Simulation summary

compound  space group  functional  bulk modulus [GPa]  expt.
chalcopyrite InGaAs2  -  r²SCAN+rVV10  67  -
orthorhombic Ti3GeO8  Cmmm, no. 65  DFT-r2SCAN  239  -
tetragonal TiPt9Al2  P4/mmm, no. 123  DFT-r2SCAN  251  -
orthorhombic Mg2Ni3Si2  Pmma, no. 51  DFT-r2SCAN  92  -
PdAu4Zn3  I4/mmm  DFT-r2SCAN  145  -
monoclinic BaLa5P6  C2/m, no. 12  r²SCAN+rVV10  69  -
Pd2AuCd8  Immm  DFT-r2SCAN  87  -
KCoO2  P63/mmc  AM05  138  -
monoclinic IrPd3Sn4  Pm, no. 6  DFT-r2SCAN  121  -
B2 nickel monoaluminide  Pm-3m, no. 221  PBEsol, Reuss's bound at 300 K, on the crystal relaxed again in that  165  bulk modulus 166 GPa
orthorhombic Rb2CuCl4 (rubidium tetrachlorocuprate(II))  Cmce, no. 64  HSE06, Reuss's bound, as under hydrostatic pressure  12  -
tetragonal SrCuSeF  P4/nmm, no. 129  DFT-r2SCAN  67  -
C28H12F4N4O2S2  P-1  r²SCAN+rVV10  14  -
tetragonal TlGaSe2 (thallium gallium selenide)  I4/mcm, no. 140  r²SCAN+rVV10  35  -
γ-titanium monoaluminide  -  DFT-r2SCAN  115  TiAl (γ, P4/mmm): bulk modulus 111 GPa
monoclinic TlIn5S6  P21/m, no. 11  r²SCAN+rVV10  41  -
monoclinic As2SeSBr2  Pm, no. 6  PET-OMat-S+D3(BJ) (machine-learned potential)  21  -
monoclinic Ni4Rh3  C2/m, no. 12  DFT-r2SCAN  228  -
BaSrMgMoO6  F-43m  DFT-PBEsol  137  -
monoclinic MgNb2O6 (magnesium metaniobate)  P21/c, no. 14  DFT-r2SCAN  115  -
tetragonal Hf3In  I4/mmm, no. 139  DFT-r2SCAN  110  -
Ca3YNi8  R3m  DFT-r2SCAN  107  -
AuVO3  Pm-3m  DFT-r2SCAN  225  -
tetragonal Be2STe  I-42d, no. 122  PET-OMat-S (machine-learned potential)  69  -
AgInP2Se6  P-31c  r²SCAN+rVV10  29  -
triclinic Sr4Zr3TiO12  P-1, no. 2  DFT-r2SCAN  165  -
Pb15TiO17  Pmm2  r²SCAN+rVV10  39  -
tetragonal LaAgAl5  P4/mmm, no. 123  DFT-r2SCAN  71  -
monoclinic Sc6SiS5  C2/m, no. 12  DFT-r2SCAN  98  -
orthorhombic Sr2Pd3P3  Immm, no. 71  DFT-r2SCAN  100  -
GGG (GGG)  -  optB86b-vdW  162  bulk modulus 169 GPa (X-ray diffraction in a diamond-anvil cell to 10.2 GPa)
tetragonal Ba2Pd3ZnGe4  P-4m2, no. 115  DFT-r2SCAN  78  -